Computed values

hybrid DFT (HSE06) predicts that Zn9Mn3(PO4)8 [P-1] has a largest absolute integrated magnetization in any Mn atomic sphere of 4.24 μ_B.

rev-vdW-DF2 predicts that monoclinic LiTlBr₂Cl₂ [Cm] (remark: doubtful) has a hole effective mass (harmonic mean over directions) of 1.124 m0.

r²SCAN+rVV10 gives tetragonal CaCdAsF [P4/nmm] a theoretical density of 5.38 g cm⁻³, an energy above the lowest-energy combination of other phases of 80 meV per atom and an energy of cohesion of 3.86 eV per atom.

DFT (r2SCAN) gives tetragonal ordered Hf₀.₅Zr₁.₅Au [P4mm] a partial DOS of Hf 5d states at EF per eV and Hf atom of 0.29, a partial DOS of Zr 4d states at EF per eV and Zr atom of 0.36 and a partial DOS of Au 5d states at EF per eV and Au atom of 0.046.

vdW-DF3-opt1 gives trigonal ordered Hg₀.₅Zn₀.₅Te [P3m1] an enthalpy of formation of -0.2 eV per atom.

r²SCAN+rVV10 predicts that an Au(111) coating on MgWO₄(−111) (remark: this method failed a lab check: a work of adhesion's change between two substrates) has a work of separation (WoS) of 0.50 J m-2, a work of adhesion (capped at twice the metal surface energy) of 0.50 J m-2 and an equilibrium contact angle of 126 °.

r²SCAN+rVV10 shifted to the HSE06 gap predicts that tetragonal Cs₂AgAuCl₆ [I4/mmm] has a photon energy hν at the 10 per micron onset of direct absorption of 1.21 eV, a linear absorption coefficient (direct transitions, 589 nm) of 44 per μm and an ideal PCE at 0.5 μm absorber thickness (direct transitions only) of 29.2 %.

r²SCAN+SOC gives orthorhombic Rb₂SnAs₂ [Ibam] a valence-band spin splitting of 0.00 meV, a valence-band spin-splitting constant of 0.00 eV Å, a conduction band spin-splitting energy of 0.00 meV and a spin-splitting coefficient α for conduction electrons of 0.00 eV Å.

DFT (r2SCAN) predicts that tetragonal ordered BaAu₂Sn₀.₅Ge₁.₅ [P-4m2] has a density of states at the Fermi energy of 0.40 per eV per atom.

DFT (r2SCAN) predicts that monoclinic Sc₆PBi₅ [C2/m] has an enthalpy of formation of -1.0 eV per atom.

r²SCAN+SOC gives tetragonal NbPdGa [I4mm] a DOS near EF (about ±0.2 eV) of 0.378 states/eV per atom and a mean Fermi speed of 5.178 10⁵ m/s.

r²SCAN+rVV10 predicts that BaSr2SbN [P4/mmm] has an enthalpy of formation of -1.1 eV per atom.

DFT (r2SCAN) gives orthorhombic Y₆Ag₅Au [Cmmm] a DOS at EF with SOC of 0.60 per eV per atom.

r²SCAN+rVV10 with HSE06 band edges gives a cubic SrSe(100)/cubic Mg₂Ge(110) stack a valence-band edge of SrSe above that of Mg₂Ge of -2.47 eV and a conduction-band edge of SrSe above that of Mg₂Ge of 0.0510 eV.

DFT (r2SCAN) predicts that orthorhombic V₁₂Zn₃Al [Pmmm] has a highest spin moment in any atom-centred sphere of 1.19 μ_B, a mean spin-splitting energy over the uppermost 1 eV of the occupied bands of 0.027 eV, a mean spin-splitting energy over the first 1 eV of the unoccupied bands of 0.035 eV, a largest transport spin polarization of 6 % and an E(best non-AM order) − E(best AM order) of 0.0 meV per magnetic atom.

r²SCAN+U gives Y2NiMnO6 [P21/c] a stiffness coefficient c11 of 297 GPa, a stiffness coefficient c12 of 151 GPa, a stiffness coefficient c13 of 124 GPa, a stiffness coefficient c22 of 303 GPa, a stiffness coefficient c23 of 138 GPa and a stiffness coefficient c33 of 316 GPa.

DFT (r2SCAN) predicts that monoclinic CsNH₂SO₃ [P2₁/c] has a Cs 5p orbital occupancy per atom of 6.0, a band center ε_5p − E_VBM of occupied Cs states of -5.85 eV, a N 2p orbital occupancy per atom of 4.3, a band center ε_2p − E_VBM of occupied N states of -4.02 eV, a H 1s orbital occupancy per atom of 0.5 and a band center ε_1s − E_VBM of occupied H states of -6.77 eV.

DFT-LDA predicts that CaYIr3Rh [R3m] has a DOS near EF (about ±0.4 eV) of 0.792 states/eV per atom.

r²SCAN+SOC gives tetragonal NbV₃O₁₀ [P-4m2] a valence-band spin splitting of 0.00 meV and a conduction band spin-splitting energy of 0.00 meV.

r²SCAN+rVV10 predicts that tetragonal AgGaS₂(101) with a trigonal Co₂AlSi₂(0001) overlayer (remark: this method failed a lab check: work of separation) has a work of interfacial separation of 1.33 J m-2.

DFT (r2SCAN) gives BaCaP4O12 [P21/c] an average phonon frequency of the Ba atoms of 95 cm-1, an average phonon frequency of the Ca atoms of 231 cm-1, an average phonon frequency of the P atoms of 639 cm-1 and an average phonon frequency of the O atoms of 519 cm-1.

r²SCAN+rVV10 gives hexagonal K₃Sb(0001) with a TiSi₂(010) (Cmcm) overlayer a minimum distance across the interface d_min of 3.19 Å and an interfacial dipole shift of 3.02 eV.

Experiment gives Eu2MnSi2O7 (P-421m) a volume of 14.25 Å³/atom (293 K, diffraction). r²SCAN+U predicts that Eu2MnSi2O7 [P-421m] has a V/N of 14 Å³/atom.

DFT (r2SCAN) gives hexagonal Zr₂CoAl₃ [P6₃/mmc] a magnetisation μ0M of 0.30 T and a spin polarization P at the Fermi energy of -7 %.

DFT (r2SCAN) gives orthorhombic Pd₃PtIn₂ [Cmmm] a small-sphere absorption in water over the 400–700 nm range of 19 μm²/μm³ and a small-sphere absorption in water over the 700–1350 nm range of 4.8 μm²/μm³.

BEEF-vdW gives a gallium-on-silicon substitution (6-fold site) in hexagonal ZrNi₆Si₄ [P-6m2] (1 in every 12 substituted) a ΔE_sub of 0.6 eV.

DFT (r2SCAN) predicts that monoclinic La₅Rh₂Ga₅ [C2/m] has a partial DOS of La 5d states at EF per eV and La atom of 0.76, a partial DOS of La 4f states at EF per eV and La atom of 0.11, a partial DOS of Rh 4d states at EF per eV and Rh atom of 0.56, a partial DOS of Ga 4s states at EF per eV and Ga atom of 0.036 and a partial DOS of Ga 4p states at EF per eV and Ga atom of 0.66.

DFT (r2SCAN) gives tetragonal Ni₂PtZn [P4/mmm] an average net Bader charge per Ni atom of 0.13 e, an average net Bader charge per Pt atom of -0.80 e and an average net Bader charge per Zn atom of 0.54 e.

r²SCAN+D3(BJ) predicts that a 2D sheet of monoclinic SnTeS₄ [C2/m] (3 layers thick) has a cleaving energy of 0.3 J m-2.

DFT (PBEsol) predicts that Ba6SrBi3F8 [P4/mmm] has a theoretical density of 6.19 g cm⁻³, an energy above the lowest-energy combination of other phases of 22 meV per atom and an electronic density of states at the Fermi level N(EF) of 0.15 per eV per atom.

DFT (r2SCAN) gives trigonal Mn₂C [P-31m] a partial DOS of Mn 3d states at EF per eV and Mn atom of 0.72 and a partial DOS of C 2p states at EF per eV and C atom of 0.14.

Experiment gives Ba2LaRuO6 (P-1) a volume of 15.59 Å³/atom (diffraction). MACE-MPA-0 (machine-learned potential) predicts that Ba2LaRuO6 [R-3] (remark: not the ground state) has a V/N of 16 Å³/atom.